* alpha-silicon nitride (P31c), Ti_Si center, 6c site (0.08, 0.51, 0): r²SCAN with HSE06 band edges photoluminescence linewidth at 300 K for recombination of a valence-band hole with the defect in charge state -1 0.67 eV
* P21/c MoO2(10-1) on P63/m Si3N4(10-10): r²SCAN+rVV10 (remark: this method failed a lab check: work of separation) separation work 1.81 J m⁻²
* Er2Te4SO14 (P-1): DFT (r2SCAN) electron effective mass m* 2.50 mₑ
* SrRh6B4 (P6/mmm): DFT (r2SCAN) (remark: metallic, and in good metals electrons carry most of the heat) ratio of bulk modulus to shear modulus 2.08, longitudinal acoustic velocity 6.29 km/s, transverse wave speed cT 3.41 km/s, vm 3.80 km/s, Debye characteristic temperature 469 K, κ_min 1.3 W/m-K
* Pb2Sn2HgS5 (Cm): DFT (LDA) (remark: doubtful: it includes the strain energy of another functional's geometry) formation energy per atom -0.47 eV per atom
* Cu2Au7Al2 (Immm): DFT (r2SCAN) EFG Vzz (Cu) -3.28 ×10²¹ V/m², copper electric field gradient (EFG) asymmetry parameter 0.33, magnitude of CQ(Cu) 17.4 MHz, position of the highest-frequency peak in the copper NQR spectrum 8.87 MHz, EFG Vzz (Al) 1.60 ×10²¹ V/m², aluminum electric field gradient (EFG) asymmetry parameter 0.77
* Cs2KRhH6 (Fm-3m): DFT (LDA) lowest zone-center optical phonon frequency (negative if imaginary) 70.89 cm^-1
* TlInS (C2/m): hybrid DFT (HSE06) computed band gap 0.00 eV
* Rb2PuCl5 (Pnma): r²SCAN+rVV10 energy above the convex hull 0.0 meV per atom, cohesive energy of the solid 3.96 eV per atom, ρ 4.24 g/cc, formation energy with SOC -2.453 eV per atom
* ZrTi4 (I4/m): DFT (r2SCAN) imaginary part of the dielectric constant due to interband transitions at 0.5 eV 103, imaginary part of the dielectric constant due to interband transitions at 0.75 eV 47, imaginary part of the dielectric constant due to interband transitions at 1 eV 39, imaginary part of the dielectric constant due to interband transitions at 1.25 eV 34, imaginary part of the dielectric constant due to interband transitions at 1.5 eV 26, imaginary part of the dielectric constant due to interband transitions at 2 eV 19
* ordered Ni7Ga0.5Al0.5 (P4/mmm), neutral V_Ni center (site 2 of 5), 32-site supercell: DFT-PBEsol average outward relaxation of the first-neighbor shell around the defect -0.027 angstrom, maximum host-atom displacement Δr_max 0.037 angstrom
* Ca3Zn2P4 (C2/m): Boltzmann equation in r²SCAN (remark: without scattering by electrons) ratio of maximum to minimum directional lattice thermal conductivity at 300 K from the Boltzmann transport equation with the r2SCAN functional 1.54, smallest eigenvalue of the κL tensor at 300 K (r2SCAN-BTE) 3.10 W/m-K, average lattice thermal conductivity at 300 K (r2SCAN) 3.85 W/m-K
* NaOsO3 (Pnma): PBE+D3 bulk modulus B 158 GPa; vs measured: bulk modulus 152 GPa (orthorhombic perovskite, synchrotron XRD compression to 41 GPa)
* Bi3Se4 (R-3m): r²SCAN+D3(BJ) lattice parameter a 4.321 angstrom, c-axis lattice parameter 37.73 angstrom; vs measured: a = 4.29, c = 41.1 Å
* LaScNi2Ge2 (P-3m1): DFT (r2SCAN) EFG Vzz (La) -5.64 ×10²¹ V/m², lanthanum electric field gradient (EFG) asymmetry parameter 0.00, magnitude of CQ(La) 28.1 MHz, position of the highest-frequency peak in the lanthanum NQR spectrum 6.02 MHz, EFG Vzz (Sc) 1.83 ×10²¹ V/m², scandium electric field gradient (EFG) asymmetry parameter 0.00
* NiFe2Te2 (Ibam): r²SCAN+rVV10 EFG Vzz (Ni) 4.63 ×10²¹ V/m², magnitude of CQ(Ni) 18.1 MHz, position of the highest-frequency peak in the nickel NQR spectrum 9.14 MHz, EFG Vzz (Fe) 2.00 ×10²¹ V/m², iron electric field gradient (EFG) asymmetry parameter 0.95